Computed values

Q: What does DFT-HSE06 give for RbMn3CrO8 in P-3m1, #164?
A: The calculated band gap is 2.93 eV.

Q: What does DFT-r2SCAN give for NaSrBi in P6_3/mmc, #194?
A: The density is 5.26 g/cm³, the energy above competing phases is 72 meV/atom, the cohesive energy is 2.57 eV/atom and the states at Fermi level is 0.01 per eV per atom.

Task: estimate the DFT-HSE06 result for CsKNa2Te2 in P4mm, #99.
Answer: calculated least direct gap 2.80 eV

Q: What does PBEsol+DMFT at 600 K with a fixed double counting give for CaLuMn4Si4 in P4/mmm, #123?
A: The magnetic ions' share of the states at the poorer edge of the gap by DMFT, taken as 0 if there is no gap or a wide band sets it is 0.0 % and the mean lasting moment of the Mn atoms by DMFT is 2.5 μB.

Task: estimate the DD-RSH-CAM result for wurtzite aluminum phosphide in P6_3mc, #186.
Answer: calculated excess of the least direct gap over the band gap by DD-RSH-CAM 0.53 eV

Task: estimate the DFT-PBEsol result for w-indium nitride (biaxially strained by +2.4% in the (0001) plane).
Answer: strain normal to the (0001) plane -1.980 %

Q: What does r2SCAN+D4 give for Li4BiSe2I3 in R-3m, #166?
A: The calculated band gap is 1.50 eV.

Q: What does DFT-r2SCAN give for aluminum in Fm-3m, #225 (biaxially strained by -0.75% in the (001) plane)?
A: The resistivity times mean free path, ρλ (in the basal plane) is 5.436 10⁻¹⁶ Ω m² and the resistivity times mean free path, ρλ (along c) is 5.308 10⁻¹⁶ Ω m².

Task: estimate the DFT-HSE06 result for cesium hexafluorobromate in R-3, #148.
Answer: calculated band gap 5.24 eV

Q: What does AM05 give for GaBP2 in P-4m2 (+3% biaxial strain in the (001) plane)?
A: The volume is 16.1 Å³ per atom.

Task: estimate the r2SCAN+D4 result for (POCl3)(P4O9) in Cm, #8.
Answer: volume 17.7 Å³ per atom

Q: What does DFT-PBEsol give for AuZn2 in Fm-3m, #225 (remark: without LO-TO splitting)?
A: The top optical phonon is 161 cm⁻¹.

Task: estimate the DFT-r2SCAN result for InZrTe2 in P-6m2, #187 (remark: the magnetic order is undecided).
Answer: largest atomic moment 0.49 μB, magnetisation 0.09 T, size of the spin polarisation at Fermi level 49 % and lead of parallel spins over the best other order 3.8 meV per magnetic atom

Task: estimate the GW (G0W0 from PBE) result for CsSnAs in P6_3mc, #186 (remark: doubtful: the step to a band edge, which was taken from another method's bands, may not hold here).
Answer: calculated smallest direct gap 0.402 eV

Q: What does DFT-r2SCAN give for L12 PdCu3 in Pm-3m?
A: The shear modulus is 52 GPa and the Young's modulus is 142 GPa.

Task: estimate the r2SCAN+rVV10 result for Cs2CdSnTe4 in I-42m, #121.
Answer: energy of formation -0.82 eV per atom

Q: What does DFT-r2SCAN give for Hf4Sn2B2C in R-3m, #166?
A: The phonon-limited resistivity at 300 K along the best direction is 13.60 μΩ cm, the ratio of the highest to the lowest resistivity by direction is 1.99, the phonon-limited resistivity at 77 K by Ziman's formula in r2SCAN is 2.45 μΩ cm, the rise of the phonon-limited resistivity with temperature at 300 K in r2SCAN is 0.389 % per K, the Drude lifetime of the electrons at 300 K in r2SCAN is 12.2 fs and the plasma energy in r2SCAN is 4.96 eV.

Q: What does PET-MAD-S 1.6 (machine-learned potential) give for TiSiO4 in Cmmm (+3% biaxial strain in the (001) plane)?
A: The lowest optical phonon at the zone centre (negative if imaginary) is 63.01 cm⁻¹.

Q: What does r2SCAN+U give for Rb2NiO3 in C2/c, #15?
A: The largest atomic moment is 1.22 μB, the magnetisation is 0.00 T and the lead of parallel spins over the best other order is -37 meV per magnetic atom.

Q: What does DFT-r2SCAN give for LiAuF4 in C2/c?
A: The density is 6.05 g/cm³, the energy above competing phases is -92 meV/atom and the cohesive energy is 3.34 eV/atom.

Q: What does VASP (HSE06 on PBE+U geometries) give for the Hg impurity in 1000-nm-thick Ga17In19N36 with a doping density of 1 × 10¹⁸ cm⁻³?
A: The level above the valence edge is 0.7387 eV, the log10 of the SRH lifetime is -8.77 s and the open-circuit voltage is 1.17 V.

Task: estimate the Boltzmann equation in PET-OMat, on a structure that the potential relaxed and DFT didn't result for NaLuGe in F-43m, #216 (temperature: 300, grain: 50).
Answer: share of the lattice thermal conductivity that is tunnelling between modes at 300 K by the Boltzmann equation in a learned potential 1 %, share of the heat-carrying phonons' scattering that is by four-phonon collisions at 300 K by the Boltzmann equation in a learned potential 6 %, free path beyond which half of the heat is carried at 300 K by the Boltzmann equation in a learned potential 271.7 nm and mean lattice thermal conductivity in grains of 50 nm at 300 K by the Boltzmann equation in a learned potential 1.83 W/(m K)

Q: What does r2SCAN+rVV10 give for KLiSiF6 in P-31c, #163?
A: The lowest optical vibration at Γ is 53 cm⁻¹ and the highest vibration at Γ, with the longitudinal shift is 845 cm⁻¹.

Q: What does HSE06@PBE give for LiI in P63mc?
A: The calculated band gap is 5.31 eV.
When LiI (P63mc) is measured, the optical gap is 6.12 eV (film, exciton spectrum).

Task: estimate the r2SCAN with independent particles and HSE06's gap, at 589 nm result for RbTi2N3 in P-3m1, #164 (gap: HSE06, wavelength: 589, thickness: 500).
Answer: refractive index at 589 nm, if that lies below the direct gap 3.40 and birefringence at 589 nm, if that lies below the direct gap 0.862

Q: What does r2SCAN+rVV10 give for KMgInSb2 in I-4m2, #119?
A: The Debye mean of the sound speeds is 1.56 km/s, the highest sound speed in any direction is 3.88 km/s, the lowest sound speed in any direction is 0.94 km/s, the acoustic impedance of a polycrystal is 12.9 MRayl and the least lattice thermal conductivity at 300 K by Cahill's model is 0.32 W/(m K).

Q: What does DFT-HSE06 give for InGa2N3 in Cmc2_1, #36?
A: The calculated band gap is 2.19 eV.

Task: estimate the rev-vdW-DF2 result for radium sulfide in Cmcm, #63.
Answer: volume 32.5 Å³ per atom

Q: What does DFT-r2SCAN give for Mo3Se4 in P6_3/m, #176 (remark: the magnetic order is undecided)?
A: The largest atomic moment is 0.36 μB, the magnetisation is 0.11 T, the size of the spin polarisation at Fermi level is 23 % and the lead of parallel spins over the best other order is 1 meV per magnetic atom.

Q: What does r2SCAN+U give for Ba2Co2O5 in C2/c, #15?
A: The density is 5.51 g/cm³.

Q: What does DFT-HSE06 give for NaCaF3 in P6_3/mmc, #194?
A: The calculated least direct gap is 7.06 eV, the density is 2.40 g/cm³ and the energy above competing phases is 189 meV/atom.

Q: What does DFT-PBEsol give for AgNiIn4 in I422, #97?
A: The volume is 19.8 Å³ per atom.